DFT results

DFT-r2SCAN run on LaVMn2 (P4/nmm) finished: formation energy = 0.04 eV per atom
r2SCAN+rVV10 run on MgSb6S8I4 (P-1, no. 2) finished: formation energy = -0.50 eV per atom
r2SCAN+rVV10 run on CsLi2Bi (P63/mmc, no. 194) finished: formation energy = -0.61 eV per atom
DFT-r2SCAN run on Sr4AuZn (P4/mmm, no. 123) finished: formation energy = -0.33 eV per atom
r2SCAN+rVV10 run on SrAg2GaGe (Imm2) (remark: doubtful: it includes the strain energy of another functional's geometry) finished: formation energy = -0.34 eV per atom
DFT-HSE06 run on Rh4Ru (R-3m) finished: formation energy = 0.02 eV per atom
DFT-r2SCAN run on Zr2AgZn2 (P4/mbm, no. 127) finished: formation energy = -0.23 eV per atom
r2SCAN-L run on C15 ZrMo2 (Fd-3m, no. 227) finished: formation energy = -0.14 eV per atom [measured: formation enthalpy -17.4 kJ/mol (powder, high-temperature direct synthesis calorimetry)]